Calculations on calcium ferrite-type In2SrO4 with DFT-r2SCAN yield a bulk modulus of 147 GPa.

With DFT-r2SCAN, we obtain for Zr2S (space group P-3m1) a bulk modulus of 127 GPa.

Calculations on Y2CaSrS4 (space group P2/m) with DFT-r2SCAN yield a bulk modulus of 76 GPa.

With DFT-r2SCAN, we obtain for Al2ZnPtLa (space group P4/nmm) a bulk modulus of 97 GPa.

With DFT-r2SCAN, we obtain for MoCa2TeO8 (space group P2) a bulk modulus of 96 GPa.

Calculations on Sn4Ni2Co (space group C2/m) with DFT-r2SCAN yield a bulk modulus of 116 GPa.

With BEEF-vdW, we obtain for Y2MgTe4 (space group R-3m) a bulk modulus of 17 GPa.

Calculations on Sc4SiAsTe2 (space group P2/m) with DFT-r2SCAN yield a bulk modulus of 76 GPa.

With DFT-r2SCAN, we obtain for SrZr4As6O24 (space group R-3) a bulk modulus of 48 GPa.

With r2SCAN+rVV10, we obtain for H3O4N (space group Pna2_1) a bulk modulus of 18 GPa.

Calculations on Ir2Ru4MoW (space group Amm2) with PET-OMAD-S (machine-learned potential) yield a bulk modulus of 318 GPa.

With DFT-r2SCAN, we obtain for Ga3Co8Mn5 (space group R-3m) a bulk modulus of 174 GPa.

Calculations on Ga4LaNaS8 (space group Fddd) with DFT-r2SCAN yield a bulk modulus of 40 GPa.

With DFT-r2SCAN, we obtain for NiNdGe2 (space group Cmcm) a bulk modulus of 106 GPa.

With DFT-r2SCAN, we obtain for Sr2Pd4Ge3Si (space group P-4m2) a bulk modulus of 93 GPa.

With DFT-r2SCAN, we obtain for SrLu2S4 (space group Pnma) a bulk modulus of 70 GPa.

Calculations on SnMo2Ti (space group Ama2) with DFT-r2SCAN yield a bulk modulus of 194 GPa.

Calculations on GdScSi (space group I4/mmm) with DFT-r2SCAN yield a bulk modulus of 75 GPa.

Calculations on Zr2HfTiSi4 (space group Pm) (1 + 1 superlattice) with PET-MAD-S 1.6 (machine-learned potential) yield a bulk modulus of 134 GPa.

Calculations on YAP (AlYO3) with rVV10 yield a bulk modulus of 190 GPa. In the lab, AlYO3 (Pnma) shows a bulk modulus of 204 GPa (room-temperature measured value quoted from Poirier).

With revPBE+D3, we obtain for inverse spinel NiFe2O4 (space group Imma) (remark: D3 may have made this false) a bulk modulus of 182 GPa. In the lab, NiFe2O4 (Fd-3m) shows a bulk modulus of 198.2 GPa (single crystal, from measured single-crystal elastic constants).

With DFT-r2SCAN, we obtain for PtPd2LaSi (space group P4mm) a bulk modulus of 133 GPa.

With DFT-r2SCAN, we obtain for In2AuYb (space group Cmcm) a bulk modulus of 71 GPa.

With DFT-r2SCAN, we obtain for Sr3Zn2Ge2 (space group C2/m) a bulk modulus of 39 GPa.